First-principles data

[r2SCAN+rVV10] GaSn2Sb (Pmn21): D_calc = 5.63 g/cm^3, energy above the lowest-energy combination of other phases = 23 meV/atom, cohesive energy per atom = 3.27 eV per atom, density of states at the Fermi level = 0.02 per eV per atom
[rVV10] tetragonal beryllium selenide (P4/nmm) (remark: without LO-TO splitting): highest phonon wavenumber at q = 0 (without LO–TO splitting) = 591 cm-1 [measured: BeSe (F-43m): highest zone-centre phonon 501 cm⁻¹ (film, Raman scattering)]
[r2SCAN meta-GGA] orthorhombic Fe2 Mg1 Sc6 (Immm): Sc 3d orbital occupancy per atom = 1.9, occupied Sc 3d band centre relative to E_F = -1.16 eV, Fe 3d orbital occupancy per atom = 6.9, occupied Fe 3d band centre relative to E_F = -2.32 eV
[GGA-PBEsol] orthorhombic Au5 Mo1 (Cmmm) (remark: not the ground state): lowest ω_opt(Γ) (< 0 if imaginary) = 69.13 cm-1
[r2SCAN meta-GGA] Ba3Ga3N5 (C2/c): bandgap pressure coefficient α_P = 42.2 meV/GPa, calculated volume deformation potential of the band gap a_V = -3.56 eV, calculated rate of change of the minimum vertical gap with the natural logarithm of volume = -4.06 eV, hydrostatic bulk modulus = 84.3 GPa
[r2SCAN meta-GGA] tetragonal Al2 Au2 Ba1 (I4/mmm): Au–Al nearest-neighbor distance = 2.63 angstrom, Ba–Au nearest-neighbor distance = 3.55 angstrom
[r2SCAN meta-GGA] orthorhombic Al3 Ca4 Si1 (Pmm2): spectral width of the indefinite-permittivity range = 0.00 eV, mean interband ε″ (800–2500 nm) = 16
[r2SCAN with HSE06 band edges] H-lanthanum orthoborate, Zr dopant on a La site (Zr_La), at the defect's most favorable μ limit (remark: further charges may be stable): formation energy at the VBM for charge state +1 = -2.53 eV, formation energy at the VBM for charge state 0 = 2.35 eV, formation energy at the VBM for charge state -1 = 7.73 eV, formation energy at the VBM for charge state -2 = 13.43 eV, formation energy at the VBM for charge state -3 = 18.73 eV
[G0W0@r2SCAN] cubic Au3 Hg1 (Pm-3m): G0W0 electron lifetime at 2 eV = 19.4 fs, electron IMFP at 2 eV (G0W0) = 22.2 nm, electron IMFP at 5 eV (G0W0) = 5.2 nm, G0W0 hole lifetime at 2 eV = 22.2 fs, G0W0 hole inelastic mean free path at 2 eV = 12.9 nm
[PBEsol+DMFT] HfTaNbC3 (P3m1), +1.2% biaxial strain in the (11-20) plane: max. long-lived d moment (PM state) = 0.056 Bohr magnetons, maximum instantaneous local moment of a d shell = 1.656 Bohr magnetons, QP mass enhancement = 1.026
[r2SCAN meta-GGA] rhombohedral Al1 Ba2 Ga1 Pt6 (R-3m): free-carrier plasma frequency = 2.42 eV, v_F,rms = 5.25 ×10⁵ m/s, ρ_0 × λ = 48.4 ×10⁻¹⁶ Ω m², minimum unscreened plasma frequency = 1.06 eV, highest plasma frequency ω_p in any direction = 2.86 eV, electrical resistivity times electron mean free path (ρ·λ) for transport along the best axis = 35.3 ×10⁻¹⁶ Ω m²
[r2SCAN+U] trigonal Ba3 Mn1 O9 Ti2 (P-3m1): conduction-band effective mass = 1.50 m₀
[r2SCAN meta-GGA] monoclinic Ag6 Sc2 Y1 (C2/m): small-sphere absorption in water over the 400–700 nm range = 20 μm²/μm³, small-sphere absorption in water over the 700–1350 nm range = 6.2 μm²/μm³
[r2SCAN meta-GGA] orthorhombic Al4 Nb3 Ti1 (Pmn21): real permittivity ε′ at 633 nm = 5.1, Im(ε) at 633 nm = 25
[r2SCAN+U] monoclinic Bi2 Fe1 O6 Sn1 (P21/c): Fe spin moment magnitude (with SOC) = 3.45 Bohr magnetons
[r2SCAN meta-GGA] orthorhombic Ga3 Y2 Zn1 (Fmmm): Ga 4p orbital occupancy per atom = 2.5, occupied Ga 4p band centre relative to E_F = -2.73 eV
[GGA-PBEsol] monoclinic Au1 Pd2 Pt1 (C2/m), (11-20) surface, film 4.2 angstroms in thickness: calculated energy band gap = 0.0 eV
[r2SCAN meta-GGA] orthorhombic Bi1 O7 Ti8 (Cmmm), dilute Co dopant (remark: it replaces Bi): enthalpy of solution at saturation = 0.01 eV, change in volume on solute incorporation = -12.2 Å³ per solute atom, magnetic moment of the solute atom = -1.5 Bohr magnetons
[r2SCAN meta-GGA] cubic Co1 Ni3 Si8 (Pm-3m), calculated at 600 K: median mean free path of heat-carrying phonons = 15 nm, median phonon group velocity (heat-carrying modes) = 3.9 km s⁻¹, median heat-carrier lifetime = 3.8 ps
[r2SCAN meta-GGA] monoclinic O6 W1 Yb2 (P2/c): effective density of states at the valence band edge at 300 K = 3.4e+20 cm^-3, energy separation to the next valence band of the same spin = 0.00 eV, energy spacing ΔE between the α- and β-spin valence-band tops = 0.48 eV
[r2SCAN meta-GGA] BeS (P42/mnm): effective mass of holes in the a–b plane = 0.59 m₀, hole effective mass along the c axis = 1.5 m₀
[r2SCAN with HSE06 band edges] Ho2Si4CN6 (P21/c), interstitial H (remark: 4f levels left out): (+1/−1) level relative to the valence band maximum = 2.71 eV, (+1/−1) level's depth below the conduction band minimum = 1.71 eV
[r2SCAN meta-GGA] rhombohedral Co2 La1 Ru1 (R3m): La 5d PDOS at E_F (states/eV/La atom) = 0.21, La 4f PDOS at E_F (states/eV/La atom) = 0.033, Co 3d PDOS at E_F (states/eV/Co atom) = 0.57, Ru 4d PDOS at E_F (states/eV/Ru atom) = 0.63
[PET-OMat-S+D3(BJ) (machine-learned potential)] rhombohedral Br1 Ca4 H1 P2 (R-3m): shear modulus (VRH average) = 21.41 GPa, aggregate Young's modulus Y (VRH) = 53.01 GPa, elastic stiffness coefficient c11 = 75.99 GPa, elastic stiffness coefficient c12 = 28.80 GPa, elastic stiffness coefficient c13 = 23.56 GPa, elastic stiffness coefficient c33 = 32.12 GPa